Simulation summary

According to DFT-r2SCAN, LuScVFe₃ (Cmc2₁) has a volume of 16.0 Å³/atom.

At the DFT-r2SCAN level, Tl₂UOs₃O₁₂ (R-3m) shows a volume of 15.4 Å³/atom.

At the DFT-r2SCAN level, Y₂MgRh₄As₃ (P-4m2) shows a volume of 17.6 Å³/atom.

At the DFT-r2SCAN level, HfTi₂Si₂ (P4/mbm) shows a volume of 16.0 Å³/atom.

At the r2SCAN+U level, NiPd₂O₅ (P-1) shows a volume of 10.8 Å³/atom.

At the r2SCAN+rVV10 level, C₄H₂KN₃O (P2₁/c) shows a volume of 13.2 Å³/atom. Measurements on C4H2KN3O (P21/c) find a volume of 13.88 Å³/atom (298 K, diffraction).

According to DFT-r2SCAN, TiHg (P4/mmm) has a volume of 18.6 Å³/atom. In the lab, it shows a volume of 18.29 Å³/atom (diffraction).

At the DFT-r2SCAN level, elpasolite K₂NaLuF₆ shows a volume of 16.2 Å³/atom.

At the r2SCAN+rVV10 level, InZrS₃ (P-31m) shows a volume of 25.6 Å³/atom.

According to DFT-r2SCAN, NdAlO₃ (I4/mcm) has a volume of 10.6 Å³/atom. Experiment gives NdAlO3 (R-3c) a volume of 10.69 Å³/atom (diffraction).

According to DFT-r2SCAN, LaRh₆SiAs₃ (P-6m2) has a volume of 15.6 Å³/atom.

According to r2SCAN+rVV10, AlNbMoO₇ (Cm) has a volume of 12.5 Å³/atom.

According to PET-OMat-S (machine-learned potential), Cr₃Al₂B₂ (Cmmm) (remark: not the ground state) has a volume of 10.7 Å³/atom.

According to r2SCAN+D3(BJ), PtTe (R-3m) has a volume of 22.8 Å³/atom. As measured, PtTe (R-3m) has a volume of 22.65 Å³/atom (diffraction).

According to r2SCAN+rVV10, Mn₂NbGa (Fm-3m) has a volume of 14.8 Å³/atom.

At the DFT-HSE06 level, Zn₂SnSiN₄ (Pmn2₁) shows a volume of 11.7 Å³/atom.